Compound & Space group & System & Functional & Remark & Result & measured \\
\hline
CuAs2Te & C2/m & - & r²SCAN & - & distance to the convex hull 116 meV atom⁻¹; cohesive energy 2.91 eV/atom; DOS at the Fermi level 0.36 per eV per atom; γ_band 3.36 mJ/(mol K²); ρ 6.83 g/cm3; energy of formation including the spin-orbit interaction 0.068 eV/atom & - \\
Ti5Mn4 & I4/mmm & double counting: fixed, bands: pbesol, kelvin: 600 & PBEsol+DMFT at 600 K with a fixed double counting & - & smaller of the magnetic-ion shares of the valence and conduction band edge states in DMFT, taken as 0 when no gap exists or a wide band sets it 0.00 %; electronic heat capacity coefficient by DMFT 30.6 mJ/(mol K²) & - \\
Ti3In & Fm-3m & (110) surface, 9.3 Å film & PBEsol+DMFT & - & electronic heat capacity coefficient 21.580 mJ/(mol K²) & - \\
BeZn3O4 & I-42m & - & r2SCAN, harmonic & - & band-edge frequency ratio f_upper/f_lower of the first phononic bandgap calculated with r2SCAN (1 if no gap exists) 1.46; E_ZPE (r2SCAN) 72.2 meV atom⁻¹; entropy of lattice vibrations at 298 K at the r2SCAN level 144.0 J/(mol K) & - \\
chalcopyrite AlAgTe2 & - & - & first-order quasi-harmonic phonons in HSE06 (with r2SCAN's k-mesh correction) & - & HSE06 bulk modulus (Reuss average) at 300 K 43.7 GPa; average linear CTE (300–1000 K, HSE06) 9.2 10⁻⁶/K; αL (directional avg., 300 K, HSE06) 8.7 10⁻⁶/K; Grüneisen γ (300 K, HSE06) 0.92; Cp(300 K) from HSE06 95.2 J/(mol K); HSE06 thermal pressure coefficient at 300 K 1.16 MPa/K & - \\
SnLa4SbN & Cmcm & - & r2SCAN+rVV10 & - & distance to the convex hull 68 meV atom⁻¹; cohesive energy 5.21 eV/atom; DOS at the Fermi level 0.47 per eV per atom; γ_band 7.70 mJ/(mol K²); ρ 6.48 g/cm3; energy of formation including the spin-orbit interaction -1.215 eV/atom & - \\
Na6ZnSn2 & C2/m & - & r²SCAN & - & constant-volume heat capacity at 50 K 108.0 J/(mol K); constant-volume heat capacity at 100 K 176.4 J/(mol K); constant-volume heat capacity at 200 K 210.6 J/(mol K); constant-volume heat capacity at 298 K 217.8 J/(mol K); constant-volume heat capacity at 600 K 223.2 J/(mol K); constant-volume heat capacity at 1000 K 224.1 J/(mol K) & - \\
SnSCNF & Pnma & - & r2SCAN+rVV10 & - & constant-volume heat capacity at 50 K 37.0 J/(mol K); constant-volume heat capacity at 100 K 64.0 J/(mol K); constant-volume heat capacity at 200 K 89.0 J/(mol K); constant-volume heat capacity at 298 K 100.0 J/(mol K); constant-volume heat capacity at 600 K 112.5 J/(mol K); constant-volume heat capacity at 1000 K 118.5 J/(mol K) & - \\
SnPdCoTi & I-4m2 & - & r²SCAN & - & distance to the convex hull 94 meV atom⁻¹; cohesive energy 4.60 eV/atom; DOS at the Fermi level 0.39 per eV per atom; γ_band 3.72 mJ/(mol K²); ρ 8.94 g/cm3; energy of formation including the spin-orbit interaction -0.406 eV/atom & - \\
GaBiBaO4 & P2_1/m & - & r²SCAN & - & S_vib(50 K) 30.8 J/(mol K); S_vib(100 K) 74.9 J/(mol K); S_vib(200 K) 144.9 J/(mol K); S_vib(298 K) 198.1 J/(mol K); S_vib(600 K) 307.3 J/(mol K); S_vib(1000 K) 392.7 J/(mol K) & - \\
Al2VTi3N2 & P-6m2 & - & PBEsol+DMFT & - & electronic heat capacity coefficient 14.240 mJ/(mol K²) & - \\
IrRuBaB2 & I-4m2 & - & r²SCAN & - & distance to the convex hull 0.0 meV atom⁻¹; cohesive energy 6.08 eV/atom; DOS at the Fermi level 0.52 per eV per atom; γ_band 6.10 mJ/(mol K²); ρ 8.34 g/cm3; energy of formation including the spin-orbit interaction -0.503 eV/atom & - \\
glassy Sb0.39Se0.27S0.34 & - & - & r2SCAN+rVV10 & a learned potential made the glass & phonon entropy Sph (T = 300 K) 4.85 k_B per atom; zero-point energy (ZPE) 27.6 meV atom⁻¹ & - \\
InHg2AgTe4 & I-42m & - & r²SCAN & - & min. optical phonon freq. at Γ (imag. as negative) 23.18 cm^-1; average linear thermal expansion coefficient at 300 K 6.290 10⁻⁶/K; Grüneisen parameter at 300 K 0.662; heat capacity at constant pressure (300 K) 196.24 J/(mol K); S(298.15 K) 408.72 J/(mol K) & - \\
Cr4V3Nb & P4/mmm & - & r²SCAN & - & distance to the convex hull 101 meV atom⁻¹; cohesive energy 4.22 eV/atom; DOS at the Fermi level 0.93 per eV per atom; γ_band 17.52 mJ/(mol K²); ρ 6.98 g/cm3 & - \\
CuIrLa2C & P4/mmm & - & r²SCAN & - & distance to the convex hull 63 meV atom⁻¹; cohesive energy 5.72 eV/atom; DOS at the Fermi level 0.36 per eV per atom; γ_band 4.25 mJ/(mol K²); ρ 8.29 g/cm3; energy of formation including the spin-orbit interaction -0.420 eV/atom & - \\
Sn2Au2CaBa & P-3m1 & - & r²SCAN & - & distance to the convex hull 8 meV atom⁻¹; cohesive energy 3.71 eV/atom; DOS at the Fermi level 0.33 per eV per atom; γ_band 4.62 mJ/(mol K²); ρ 8.24 g/cm3; energy of formation including the spin-orbit interaction -0.810 eV/atom & - \\
RhFeCr2N & Pmm2 & - & r²SCAN & - & distance to the convex hull 177 meV atom⁻¹; cohesive energy 4.64 eV/atom; DOS at the Fermi level 0.61 per eV per atom; γ_band 7.25 mJ/(mol K²); ρ 7.79 g/cm3 & - \\
hexagonal MoP & - & - & r²SCAN & - & distance to the convex hull 0.0 meV atom⁻¹; cohesive energy 5.22 eV/atom; DOS at the Fermi level 0.37 per eV per atom; γ_band 1.74 mJ/(mol K²); ρ 7.31 g/cm3 & Sommerfeld coefficient 2.38 mJ/(mol K²) (from the heat capacity, on a single crystal), density 7.5 g/cm³ \\
Co2TeO3Cl2 & P2_1/m & - & r2SCAN+U+rVV10 & - & constant-volume heat capacity at 50 K 38.4 J/(mol K); constant-volume heat capacity at 100 K 91.2 J/(mol K); constant-volume heat capacity at 200 K 144.0 J/(mol K); constant-volume heat capacity at 298 K 167.2 J/(mol K); constant-volume heat capacity at 600 K 189.6 J/(mol K); constant-volume heat capacity at 1000 K 196.0 J/(mol K) & - \\
Zn2Zr3 & P4_2/mnm & - & r²SCAN & - & distance to the convex hull 31 meV atom⁻¹; cohesive energy 4.23 eV/atom; DOS at the Fermi level 0.99 per eV per atom; γ_band 11.65 mJ/(mol K²); ρ 6.85 g/cm3 & density 6.62 g/cm³ (single crystal, X-ray density) \\
MoW2SiC4 & P3m1 & - & PBEsol+DMFT & - & electronic heat capacity coefficient 8.736 mJ/(mol K²) & - \\
NiTaGe & Pnma & - & r2SCAN, quasi-harmonic to first order, at constant pressure, with the electrons' part, if any & - & heat capacity at constant pressure at 300 K (r2SCAN) 71.7 J/(mol K) & - \\
Ni6CoHf2 & - & (001) thin film, roughly 12 angstroms thick, using the ordered phase's crystallographic axes, outermost nickel atoms replaced by platinum & PBEsol+DMFT & - & electronic heat capacity coefficient 36.216 mJ/(mol K²) & - \\
PdNi3Ti2HfAs4 & Pm & - & r²SCAN & - & distance to the convex hull 15 meV atom⁻¹; cohesive energy 4.89 eV/atom; DOS at the Fermi level 0.17 per eV per atom; γ_band 4.5 mJ/(mol K²); ρ 8.37 g/cm3; energy of formation including the spin-orbit interaction -0.770 eV/atom & - \\
Pt2ZnIn & P4/mmm & - & r²SCAN & - & distance to the convex hull 107 meV atom⁻¹; cohesive energy 4.33 eV/atom; DOS at the Fermi level 0.33 per eV per atom; γ_band 3.12 mJ/(mol K²); ρ 14.97 g/cm3; energy of formation including the spin-orbit interaction -0.486 eV/atom & - \\
AgCuCo6 & Pmm2 & - & PBEsol+DMFT & - & electronic heat capacity coefficient 291.04 mJ/(mol K²) & - \\
Cu2La3O7 & I4/mmm & in the La3Pd2O7 lattice & PBEsol+DMFT & - & electronic heat capacity coefficient 10.81 mJ/(mol K²) & - \\
AcAg2HgF8 & P-1 & - & r²SCAN & - & distance to the convex hull 79 meV atom⁻¹; cohesive energy 3.78 eV/atom; DOS at the Fermi level 0.65 per eV per atom; γ_band 18.2 mJ/(mol K²); ρ 7.05 g/cm3; energy of formation including the spin-orbit interaction -2.373 eV/atom & - \\
Ca3SbN & Pm-3m & - & r2SCAN, harmonic, at constant volume & - & constant-volume heat capacity at 298 K (r2SCAN, harmonic approximation) 113.0 J/(mol K) & - \\
InNbH5 & Imma & - & PBEsol+DMFT & - & electronic heat capacity coefficient 10.374 mJ/(mol K²) & - \\
Mo2Hf & Fd-3m & - & r²SCAN & - & equilibrium volume at 300 K 18.03 Å^3/atom; ρ(300 K) 11.37 g/cm3; static bulk modulus 206 GPa; bulk modulus (0 K) 205 GPa; bulk modulus (300 K) 203 GPa; Cp(300 K) 72.0 J/(mol K) & volume 17.93 Å³/atom (diffraction); Mo2Hf (phase not stated): density 11.5 g/cm³ (approximate) \\